Compound  Symmetry  System  Method  Result  experiment
PbRhLi₂  F-43m, No. 216  -  PBEsol, harmonic  ratio of the lowest phonon gap's upper edge to its lower (1 if there is no gap) by PBEsol 1.13; zero-point energy by PBEsol 39.1 meV per atom; vibrational entropy at 298 K by PBEsol 127.2 J/(mol K)  -
AgKSe  P-6m2, No. 187  element: K  PBEsol, harmonic  ratio of the lowest phonon gap's upper edge to its lower (1 if there is no gap) by PBEsol 1.13; zero-point energy by PBEsol 19.2 meV per atom; vibrational entropy at 298 K by PBEsol 136.2 J/(mol K); mean frequency of K's vibrations by PBEsol 102 cm⁻¹; mean force constant of K by PBEsol 25 N/m; root-mean-square displacement of K along one axis at 0 K by PBEsol 0.067 Å  -
In₂S₃  I4₁md, No. 109  element: In  PBEsol, harmonic  ratio of the lowest phonon gap's upper edge to its lower (1 if there is no gap) by PBEsol 1.08; zero-point energy by PBEsol 34.6 meV per atom; vibrational entropy at 298 K by PBEsol 179.5 J/(mol K); mean frequency of In's vibrations by PBEsol 120 cm⁻¹; mean force constant of In by PBEsol 161 N/m; root-mean-square displacement of In along one axis at 0 K by PBEsol 0.0474 Å  In2S3 (I41/amd): standard entropy 163.6 J/(mol K) (298.15 K, evaluated compilation)
rock-salt RbF  Fm-3m  -  PBEsol, harmonic  ratio of the lowest phonon gap's upper edge to its lower (1 if there is no gap) by PBEsol 1.2; zero-point energy by PBEsol 23.4 meV per atom; vibrational entropy at 298 K by PBEsol 81.2 J/(mol K); harmonic heat capacity at 298 K by PBEsol 48.2 J/(mol K)  standard entropy 72.8 J/(mol K) (298.15 K), heat capacity 50.5 J/(mol K) (B1, 298.15 K)